Calculated properties

La2AsS [R-3m] | r2SCAN+rVV10 | mean atomic volume: 27 Å3/atom
tetragonal manganese tin germanide Mn2SnGe [I4mm], +2% equibiaxial strain in (001) | MACE-MPA-0 (machine-learned potential) | mean atomic volume: 17 Å3/atom
maslovite (BiPtTe) | r2SCAN+rVV10 | mean atomic volume: 25 Å3/atom
monoclinic cesium rubidium titanium chloride Cs2RbTiCl6 [C2/m] | r2SCAN+U+rVV10 | mean atomic volume: 32 Å3/atom
tetragonal cerium americium vanadium oxide CeAmV2O8 [I-4m2] | r2SCAN+U | mean atomic volume: 15 Å3/atom
monoclinic lead tin bromide Pb5Sn3Br16 [Cm] | r2SCAN+rVV10 | mean atomic volume: 36 Å3/atom
orthorhombic SrAu2GeSe4 [I222] | r2SCAN+rVV10 | mean atomic volume: 26 Å3/atom
monoclinic C4Cl6Ge2O4Ru [P21/c], under an applied pressure of 3 GPa | r2SCAN+rVV10 | mean atomic volume: 18 Å3/atom [experiment: C4Cl6Ge2O4Ru (P21/c) at ambient pressure: volume = 22.58 Å³/atom (diffraction)]
Ta4VC2N3 [P3m1] | HSE06 | mean atomic volume: 11 Å3/atom
monoclinic thallium rhodium oxide Tl5RhO4 [C2/m] | r2SCAN+rVV10 | mean atomic volume: 19 Å3/atom
tetragonal strontium iron silicide SrFe2Si2 [I4/mmm] | r²SCAN | mean atomic volume: 17 Å3/atom
Hf2CSe MAX phase | r2SCAN+rVV10 | mean atomic volume: 16 Å3/atom
monoclinic thallium thulium scandium sulfide Tl3Tm2ScS6 [C2/m] | r²SCAN | mean atomic volume: 25 Å3/atom
orthorhombic rhodium germanide RhGe2 [Pnnm] | optPBE-vdW | mean atomic volume: 18 Å3/atom
triclinic Al4GaN3As2 [P1] | PET-OMat-S+D3(BJ) (machine-learned potential) | mean atomic volume: 14 Å3/atom
trigonal iridium cobalt lead oxide IrCoPbO6 [P-31c] | MACE-MPA-0 (machine-learned potential) | mean atomic volume: 13 Å3/atom